| Formula | Space group | lab value | Theory | Heat capacity Cv at 50 K [J/(mol K)] | Heat capacity Cv at 100 K [J/(mol K)] | Heat capacity Cv at 200 K [J/(mol K)] | Heat capacity Cv at 298 K [J/(mol K)] | Heat capacity Cv at 600 K [J/(mol K)] | Heat capacity Cv at 1000 K [J/(mol K)] |
|---|---|---|---|---|---|---|---|---|---|
| Ti3W(PO4)6 | R3 | - | r2SCAN meta-GGA | 78 | 204 | 411 | 541 | 724 | 799 |
| BaCaGe | P4/nmm | - | r2SCAN meta-GGA | 36.0 | 58.5 | 69.9 | 72.6 | 74.1 | 74.7 |
| VZrF6 | #225 | - | r2SCAN+U | 40.0 | 91.2 | 144.0 | 167.2 | 189.6 | 196.0 |
| Cu2BaSiSe3S | #1 | - | r2SCAN+rVV10 | 80.0 | 131.2 | 171.2 | 184.8 | 195.2 | 198.4 |
| lanthanum zirconium oxide (La2Zr2O7) | #227 | - | r2SCAN meta-GGA | 40 | 101 | 184 | 222 | 258 | 268 |
| In2Ba3P4 | #15 | - | r2SCAN+rVV10 | 86.4 | 151.2 | 198.0 | 211.5 | 221.4 | 223.2 |
| monoclinic aluminum orthoniobate (AlNbO4) | #12 | heat capacity = 98.88 J/(mol K) (polycrystal, 273 K, DSC) | r2SCAN meta-GGA | 7.2 | 31.8 | 77.4 | 104.4 | 134.4 | 144.0 |
| AuO | #15 | - | r2SCAN meta-GGA | 12.6 | 22.0 | 33.4 | 39.8 | 46.8 | 48.8 |